* Y4SiO8 (C2/m): mBJ electron band mass 1.51 m_0
* Ag3 Pt1 (I4/mmm), (100) face, film thickness 6.1 Å: EAM (force field) surface energy per unit area 1.24 J m-2
* thallium manganese chloride (TlMnCl3) (Pnma): r²SCAN+U+rVV10 volume per atom 24.6 Å3/atom
* Se2 Y3 (P-3m1): r²SCAN+rVV10 V_zz(Se) 2.48 ×10²¹ V/m², η_Q(Se) 0.00
* zirconium disulfide (ZrS2) (P63mc), biaxially strained by -1.5% in the (0001) plane: BEEF-vdW wavenumber of the lowest-lying optical phonon at the Brillouin zone centre (negative if imaginary) 14.38 cm-1
* Cd3 S1 Te2 (P3m1): r²SCAN+rVV10 bulk modulus K 47 GPa
* ThRhSb (F-43m): revM06 calculated E_gap 2.32 eV
* Co1 Fe4 Mn1 Ni2 Pt4 (P4mm), superlattice period 2 + 2: DFT (PBEsol) formation energy from the elements -0.09 eV/atom
* La2O2Te (I4/mmm): r2SCAN meta-GGA volume per atom 22.4 Å3/atom; vs measured: volume 22.26 Å³/atom (diffraction)
* strontium stannate (SrSnO3) (R-3): r2SCAN meta-GGA formation energy from the elements -2.45 eV/atom
* Li1 Lu1 Mg18 S4 Se16 (P3m1), (0001) face: r²SCAN+rVV10 surface energy per unit area 0.34 J m-2
* ScAlO3 (R3c): r2SCAN meta-GGA total (electronic + ionic) dielectric constant 14.8